First-principles data

1. rubidium tellurate (I4/mmm, #139): DFT-LDA calculated band gap 1.32 eV
2. Au₂CuAl (P4/mmm, #123): DFT (r2SCAN) total DOS at the Fermi energy calculated with SOC 0.25 per eV per atom
3. CsAsO3 (Pna21): DFT (r2SCAN) shear modulus G 8 GPa, tensile modulus 22 GPa
4. Ti₄O₅N (I2₁2₁2₁, #24): DFT (r2SCAN) largest atom-resolved magnetic moment 0.62 μ_B, spontaneous magnetization 0.32 T, magnitude of the spin polarization at the Fermi level 88 %, lowest energy among non-FM spin configurations, referenced to FM 9 meV per magnetic atom
5. CaMgNi4 (F-43m), (110) surface, ending in half a plane of Ni over CaMgNi2: DFT (r2SCAN) vacuum work function 3.55 eV
6. NbPt₈(001) slab (I4/mmm, #139), 7.8 Å thick film: hybrid DFT (HSE06) calculated band gap 0.00 eV
7. barium iridate (P6₃/mmc, #194): DFT (r2SCAN) magnetization M 0.00 μ_B/atom [observed: BaIrO3 (9-layer polytype, C2/m): saturation moment per atom = 0.006 μB (5 K, magnetisation)]
8. GeS₀.₈₉₆Se₀.₁₀₄ (Pnma, #62), substitutionally disordered alloy: hybrid DFT (HSE06) separation between the VBM and the conduction-band edge close to wave vector (0, 0.48, 0.09) 1.72 eV, separation between the VBM and the conduction-band edge close to wave vector (0, 0.38, 0.22) 1.76 eV
9. CoTa2Se5 (Cmcm): r2SCAN+rVV10 electric field gradient V_zz at Co -5.48 ×10²¹ V/m², quadrupole asymmetry parameter for cobalt 0.52, abs(C_Q) for Co 55.6 MHz, highest nuclear quadrupole resonance frequency of cobalt 11.6 MHz, electric field gradient V_zz at Ta -7.75 ×10²¹ V/m², quadrupole asymmetry parameter for tantalum 0.58
10. Sr₈Ga₂Sn (C2/m, #12): DFT (r2SCAN) enthalpy of formation -0.35 eV per atom
11. a-Al₂O₃/crystalline Ag₃Nb interface, with 4.5 O/nm² at the interface: r2SCAN with HSE06 band edges (remark: a learned potential made the glass; doubtful) Schottky barrier height for holes 3.475 eV
12. SrMn(PO₄)₂ (P3̄, #147): r2SCAN+U average Sr vibrational frequency ω_av 97 cm-1, average Mn vibrational frequency ω_av 356 cm-1, average P vibrational frequency ω_av 632 cm-1, average O vibrational frequency ω_av 511 cm-1
13. Tl₃Cu₃Ta₂S₈ (C2, #5), v_{Tl}, site at 0 0 0, multiplicity 2, Wyckoff letter a: hybrid DFT (HSE06) E(0/−) - E_VBM 0.07 eV, E_CBM - E(0/−) 2.55 eV
14. Mg₃Hf₅ (Pmm2, #25): DFT (r2SCAN) calculated E_g (with SOC) 0.00 eV
15. Cs₂SiSe₂S (C2/m, #12): r2SCAN+rVV10 enthalpy of formation -1.25 eV per atom
16. β-magnesium orthosilicate, Liᵢ: DFT (r2SCAN) excess volume of the cell with one added Li atom over the pristine cell 11.7 Å³, Li-induced change in net cell magnetic moment (one atom added) 0.00 μ_B
17. monoclinic hafnia, (Sn_{Hf} + Fᵢ) complex: hybrid DFT (HSE06) (remark: Sn_Hf–F_i(+1) can rearrange into a lower defect; Sn_Hf–F_i(+1) is lower with its parts further apart; Sn_Hf–F_i can rearrange into a lower defect; shallow levels aren't counted) highest stable charge state q_max 1 e
18. Y₂Ni₂Sn (Cmmm, #65): DFT (r2SCAN) bulk elastic modulus 90 GPa
19. CeRuSiH (P4/nmm): DFT (r2SCAN) magnetization M 0.00 μ_B/atom
20. benitoite-type BaSi₄O₉: DFT (r2SCAN) elastic stiffness constant C11 247 GPa, elastic stiffness constant C12 77.7 GPa, elastic stiffness constant C13 95.2 GPa, elastic stiffness constant C33 308 GPa, elastic stiffness constant C44 73.9 GPa
21. MgPtTe (F4̄3m, #216): DFT (r2SCAN) electron-phonon coupling strength λ 0.226, mean free path of electrons at 300 K 11.80 nm
22. BaHg5 (P6/mmm), (10-10) surface: DFT (r2SCAN) vacuum work function 3.78 eV
23. SiAsSe (Pnna, #52): r2SCAN+rVV10 elastic stiffness constant C44 9.0 GPa, elastic stiffness constant C55 12.2 GPa, elastic stiffness constant C66 58.1 GPa
24. vanadium ditelluride (P6̄m2, #187), +2% (0001) biaxial strain: rVV10 largest atomic spin magnetic moment 1.071 μ_B, strain energy 6.251 meV/atom, average of the two in-plane principal stresses (tension taken as positive) 1.801 GPa
25. Al4C2SeS (I-4), N on S's site: r2SCAN with HSE06 band edges (remark: further charges may be stable) unpaired electron count at charge 0 1, unpaired electron count at charge -1 0.00
26. strontium amide (I4₁/amd, #141): DFT (r2SCAN) distance to the convex hull 0.0 meV/atom, cohesive energy per atom 3.60 eV per atom, mass density 2.41 g/cm³ [observed: density = 2.45 g/cm³ (anatase type, pycnometry)]
27. SrAu₂(SO₄)₄ (C2/c, #15): DFT (r2SCAN) V/N 16.0 A^3/atom
28. RuSbAs (P2/m, #10): DFT (r2SCAN) total DOS at the Fermi energy calculated with SOC 0.02 per eV per atom
29. SrPt₂Sb₂ (C2/m, #12): DFT (r2SCAN) electric field gradient V_zz at Sr -4.79 ×10²¹ V/m², quadrupole asymmetry parameter for strontium 0.36, abs(C_Q) for Sr 35.3 MHz, highest nuclear quadrupole resonance frequency of strontium 5.82 MHz, electric field gradient V_zz at Sb 18.9 ×10²¹ V/m², quadrupole asymmetry parameter for antimony 0.21
30. NaCuTiS3 (Pnma): r2SCANh V/N 18.3 A^3/atom
31. NdNi2Al3 (P6/mmm): DFT (r2SCAN) electric field gradient V_zz at Al -1.83 ×10²¹ V/m², quadrupole asymmetry parameter for aluminum 0.57, abs(C_Q) for Al 6.48 MHz, highest nuclear quadrupole resonance frequency of aluminum 1.84 MHz
32. C14H16N14Zn (C2/m): r2SCAN+rVV10 elastic stiffness constant C11 26.2 GPa, elastic stiffness constant C12 23.8 GPa, elastic stiffness constant C13 13.2 GPa, elastic stiffness constant C22 46.1 GPa, elastic stiffness constant C23 12.4 GPa, elastic stiffness constant C33 31.5 GPa